DFT results

Within r²SCAN, the tetragonal Fe₂MnGe (111) surface [P4/mmm] is found to have a surface formation energy of 1.75 J m⁻². Within GGA-PBEsol, L10 NiFe [P4/mmm] (+0.5% biaxial strain parallel to (110)) is found to have a net magnetic moment μ of 1.60 μ_B/atom. When unstrained Fe0.5Ni0.5 (alloy, Fm-3m) is measured, the saturation moment per atom is 1.65 μB (magnetisation). Within r²SCAN, rhombohedral CaMgSe₂ [R3m] is found to have an electron effective mass m* of 0.89 m_e. Within r2SCAN+rVV10 with HSE06 band edges, Fddd Sc2Se3(001) on R-3m CaCN2(01-12) is found to have a hole barrier from the film into the substrate of 2.01 eV and an electron barrier from the substrate into the film of -1.59 eV. hexagonal La₂In [P6̄m2] was studied in r²SCAN, where its largest local spin moment inside an integration sphere equals 0.34 μ_B. Within r²SCAN, orthorhombic BaAl₄O₇ [Pmn2₁] is found to have an avg. Bader charge (Ba) of 1.69 e, an avg. Bader charge (Al) of 2.56 e and an avg. Bader charge (O) of -1.70 e. Within r2SCAN+rVV10, monoclinic BaPd₂SnBi [P2₁/m] is found to have a hyperbolic window width of 0.00 eV and an average interband dielectric loss factor ε″ over the 800–2500 nm band of 32. BiI3 on SnS was studied in HSE06 with r2SCAN's spin-orbit shift, where its calculated band gap Eg of the bottom layer equals 2.13 eV and its calculated band gap Eg of the top layer equals 2.16 eV. Within r²SCAN, triclinic AgCuCdSnSeS₃ [P1] (-3% biaxial strain parallel to (010)) is found to have a lowest Γ-point phonon frequency excluding acoustic modes (imaginary reported as negative) of 39.35 cm^-1. Within r²SCAN, orthorhombic HfVSi [Pnma] is found to have a wavelength of the dip in reflectivity of 440 nm and a reflectivity at the dip wavelength of 46 %. Within r2SCANh, tetragonal Ba₂MgS₂Br₂ [I4/mmm] (-1% biaxial strain parallel to (100)) is found to have a calculated bandgap energy of 3.56 eV. Within r²SCAN, trigonal BaMn₂FeH₈ [P3̄] is found to have an electron DOS effective mass of 2.4 m_e, a Nc at 300 K of 9.4e+19 cm⁻³, an energy offset of the next same-spin conduction band of 0.63 eV, a hole effective mass of 10 m_e, a m*_DOS,h of 10 m_e and a valence-band effective DOS at 300 K of 8.4e+20 cm⁻³.